Simulation summary

When a sheet of NbNI is calculated with rev-vdW-DF2, the near-Fermi-level density of states (DOS, window half-width ≈ 0.2 eV) is 0.554 states/eV per atom.
We ran DFT (r2SCAN) on Li2ZnSe2 (P2/m, monoclinic) and found that its high-frequency relative permittivity is 5.38.
When Si3P2 (C2/m, monoclinic) is calculated with DFT (r2SCAN), the enthalpy of formation is -0.11 eV atom⁻¹.
When ScAl2N3 (P3m1, trigonal) (uniaxially strained by +3% along [0001]) is calculated with GLLB-SC (remark: doubtful), the hole eff. mass (directional harmonic avg.) is 1.017 mₑ.
We ran HSE03 on RbAgCl2 (P-3m1, trigonal) (in the RbAgBr2 lattice) and found that its calculated direct gap E_g,dir is 3.712 eV.
We ran PW91 on the (010) surface of RbC2N3 (Pbcm) (9.8 Å film) (remark: doubtful: it includes the strain energy of another functional's geometry) and found that its surface energy σ is 0.06 J/m^2.
When GaPO4 (P2_1/c, monoclinic) is calculated with DFT (r2SCAN) (remark: without LO-TO splitting), the top zone-centre optical mode is 1249 cm⁻¹.
When fluorite-type LuH2 (under biaxial strain of +0.75% in the (001) plane) is calculated with PET-MAD-S 1.6 (machine-learned potential), the lowest zone-centre optic mode frequency (negative when imaginary) is 1056 cm⁻¹.
We ran DFT (r2SCAN) on CuFeO(PO4) (C2/c) and found that its maximum altermagnetic spin splitting is 0.33 eV, its mean altermagnetic spin-splitting energy ⟨ΔE⟩ is 0.067 eV and its energy gain of the most stable altermagnetic configuration over the lowest non-altermagnetic one is 22.4 meV per magnetic atom.
When Li4H3I (Pm-3m, cubic) is calculated with PET-OMAD-S (machine-learned potential), the shear modulus (VRH average) is 15.88 GPa, the E_Hill is 40.68 GPa, the frequency of the highest optical mode at Γ in the computed cell is 583.8 cm⁻¹, the Poisson's ratio ν_H in the Hill approximation is 0.281, the v_L (polycrystal) is 4.999 km/s and the transverse elastic wave velocity in the polycrystal is 2.759 km/s.
When YNbC2 (P-6m2, hexagonal) is calculated with DFT (r2SCAN), the theoretical density is 6.30 g/cm³, the atomisation energy per atom is 6.93 eV atom⁻¹ and the Fermi-level density of states is 0.335 per eV per atom.
We ran DFT (r2SCAN) on Sr3CdO4 (Pm-3m) and found that its theoretical density is 5.65 g/cm³, its energy above the lowest-energy combination of other phases is 39 meV per atom and its atomisation energy per atom is 4.74 eV atom⁻¹.
We ran PBEsol+DMFT at 600 K with U = 6 eV and a fixed double counting on CaNi3 (R-3m, rhombohedral) (u: 6.0, double counting: fixed, kelvin: 600) and found that its magnetic-ion share of the DMFT DOS at the gap edge where that share is smaller (0 if gapless or if a wide band sets the gap) is 0.0 %.
When Ru4SbTe7 (R3) is calculated with vdW-DF-cx, the theoretical density is 8.97 g/cm³, the energy above the lowest-energy combination of other phases is 55 meV per atom and the Fermi-level density of states is 0.62 per eV per atom.
We ran DFT (r2SCAN) on ThIrP (I4_1md, tetragonal) and found that its theoretical density is 12.57 g/cm³, its atomisation energy per atom is 6.89 eV atom⁻¹ and its Fermi-level density of states is 0.526 per eV per atom.
We ran rev-vdW-DF2 on LaGeI (R-3m, rhombohedral) and found that its theoretical density is 5.77 g/cm³, its energy above the lowest-energy combination of other phases is 15 meV per atom and its Fermi-level density of states is 0.42 per eV per atom.
We ran DFT (PBE) on ordered In0.5Ga0.5As (Cm, monoclinic) (uniaxially strained by -1.2% along [100]) and found that its strain energy E_s is 1.013 meV per atom and its σ (uniaxial, tension positive) is -0.973 GPa.
When WMo5Pt2 (P-4m2) is calculated with PET-OMat-S (machine-learned potential), the lowest zone-centre optic mode frequency (negative when imaginary) is 80.88 cm⁻¹.
We ran r2SCAN+U on Ba2VWO6 (P4/mmm, tetragonal) and found that its magnetic moment is 0.00 Bohr magnetons per atom.
When Hg2SeO2F2 (P2/c) is calculated with r2SCAN+D4, the theoretical density is 7.37 g/cm³ and the energy above the lowest-energy combination of other phases is 22 meV per atom.
We ran DFT (r2SCAN) on PdAuSb4 (P2/m, monoclinic) and found that its shear modulus G is 31 GPa and its E-modulus is 82 GPa.
We ran DFT (PBE) on half-Heusler LuPtBi and found that its unit-cell parameter a is 6.667 angstrom, its theoretical density is 12.98 g/cm³, its ⟨d_NN⟩ is 2.887 angstrom and its mean separation ⟨d⟩ between lutetium and its 4 closest neighbors is 2.887 angstrom. Measurements on it find a = 6.578 Å (single crystal, X-ray diffraction).
We ran PBE+D3(BJ) on Nb2O5 (P2_1/m, monoclinic) and found that its volume per atom is 12.9 Å³/atom. Experimentally, Nb2O5 (C2/c) has a volume of 11.91 Å³/atom (diffraction).
We ran r2SCAN+rVV10 on CuC4N3 (C2/m, monoclinic) and found that its enthalpy of formation is 0.50 eV atom⁻¹.
We ran DFT (LDA) on vacancy-ordered double perovskite Rb2SnCl6 (under 1 GPa pressure) and found that its calculated band gap E_g is 2.19 eV. Experimentally, Rb2SnCl6 (Fm-3m) at ambient pressure has an optical gap of 4.42 eV (powder, diffuse reflectance).
When Gd2Si2Te (R-3m) is calculated with DFT (r2SCAN), the enthalpy of formation is -1.07 eV atom⁻¹.
When BaBiO2Cl (Cmcm, orthorhombic) is calculated with r2SCAN+rVV10, the theoretical density is 6.39 g/cm³, the energy above the lowest-energy combination of other phases is -62 meV per atom and the atomisation energy per atom is 4.66 eV atom⁻¹.
We ran BLYP on Na2ZnGe (F-43m, cubic) and found that its near-Fermi-level density of states (DOS, window half-width ≈ 0.2 eV) is 0.113 states/eV per atom.
When Cs2Pb2O3 (I2_13, cubic) is calculated with r2SCAN+rVV10, the theoretical density is 6.63 g/cm³, the energy above the lowest-energy combination of other phases is -48 meV per atom and the atomisation energy per atom is 3.76 eV atom⁻¹.
We ran DFT (r2SCAN) on LaRhSi2 (Cmcm, orthorhombic) and found that its magnetic moment is 0.00 Bohr magnetons per atom.
When HgO (I4/mmm, tetragonal) is calculated with r2SCAN+rVV10, the minimum plasma energy over polarizations is 2.11 eV, the solar absorptance α_s (flat surface) is 71 %, the −ε_1/ε_2 at 633 nm is 0.00, the reflectivity at 633 nm is 30 %, the daylight transmittance at a film thickness of 10 nm is 52 % and the 633 nm reflectivity contrast between light polarizations is 1 points.
We ran Tersoff (force field) on zincite (ZnO) (under biaxial strain of +0.75% in the (0001) plane) and found that its strain energy E_s is 0.911 meV per atom and its ⟨σ_∥⟩ (tension positive) is 1.651 GPa.